First-principles data

r2SCAN+rVV10 predicts that RhPoCl in C2/m has an electric field gradient Vzz at Rh of -1.54 ×10²¹ V/m², an asymmetry parameter of the electric field gradient at Rh of 0.51, an electric field gradient Vzz at Po of -25.3 ×10²¹ V/m², an asymmetry parameter of the electric field gradient at Po of 0.96, an electric field gradient Vzz at Cl of 3.34 ×10²¹ V/m² and an asymmetry parameter of the electric field gradient at Cl of 0.75.

mBEEF gives scandium iron selenide (Sc₆FeSe₂) in P-62m a heat of formation of -0.71 eV atom⁻¹.

PET-MAD-S 1.6 (machine-learned potential) predicts that V₂Rh₃Ir₃ intermetallic in P-6m2 has a second-order elastic constant C44 of 129.2 GPa, a ν_VRH of 0.253, a longitudinal sound speed in the polycrystalline material of 5.595 km/s, a transverse wave speed cT in a polycrystalline solid of 3.220 km/s and a Debye temperature ΘD from the average sound velocity of 445.5 K.

DFT (r2SCAN) predicts that V4ZnGeC2 in P-6m2 has an orbital-resolved DOS at EF for V 3d (eV⁻¹ per V atom) of 0.98, an orbital-resolved DOS at EF for Zn 3d (eV⁻¹ per Zn atom) of 0.022, an orbital-resolved DOS at EF for Ge 4s (eV⁻¹ per Ge atom) of 0.009, an orbital-resolved DOS at EF for Ge 4p (eV⁻¹ per Ge atom) of 0.26 and an orbital-resolved DOS at EF for C 2p (eV⁻¹ per C atom) of 0.039.

r2SCAN+rVV10 gives the TiAlN₂ (001) [rock salt (100)]/K₃As (10-11) interface (remark: this method failed a lab check: work of separation) an ideal work of separation of 0.53 J m-2.

DFT (r2SCAN) predicts that mückeite (BiCuNiS₃) has a mean on-site interatomic force constant (IFC) for Bi of 101 N/m, a mean on-site interatomic force constant (IFC) for Cu of 76 N/m, a mean on-site interatomic force constant (IFC) for Ni of 167 N/m and a mean on-site interatomic force constant (IFC) for S of 149 N/m.

HSE06 + spin-orbit coupling gives electrons in K5Te3 in I4/m a thermopower at 900 K for a doping level of 1e+18 cm⁻³ of -426 μV/K, a thermopower at 900 K for a doping level of 1e+19 cm⁻³ of -375 μV/K and a thermopower at 900 K for a doping level of 1e+20 cm⁻³ of -193 μV/K.

hybrid DFT (HSE06) gives NbV4Co in F-43m (remark: doubtful) a heat of formation of 0.15 eV atom⁻¹.

DFT (PBEsol) gives Y₂Na₂S₂TeSe in Amm2 a CBM effective mass of 0.36 m₀.

DFT (r2SCAN) predicts that HfVPd₆ intermetallic in P4/mmm has a per-atom electron population of the occupied Hf(5d) states of 2.7, an EF-referenced center of mass of the occupied Hf 5d partial DOS of -3.37 eV, a per-atom electron population of the occupied V(3d) states of 3.6, an EF-referenced center of mass of the occupied V 3d partial DOS of -1.81 eV, a per-atom electron population of the occupied Pd(4d) states of 9.3 and an EF-referenced center of mass of the occupied Pd 4d partial DOS of -3.20 eV.

DFT (PBEsol) gives YbMn2Sb2 in P-3m1 a lowest zone-centre optic mode frequency (negative when imaginary) of 71.01 cm-1.

DFT (r2SCAN) gives AgAlO2 in P63/mmc (+2.4% biaxial strain in the (11-20) plane, other dimensions held) a theoretical E_gap of 1.63 eV. As measured, unstrained AgAlO2 (Pna21) has a band gap of 2.8 eV (powder).